First-principles data

## ZnO
BEEF-vdW results
volume: 12.6 Å³/atom
observed: volume = 11.90 Å³/atom (293 K, diffraction)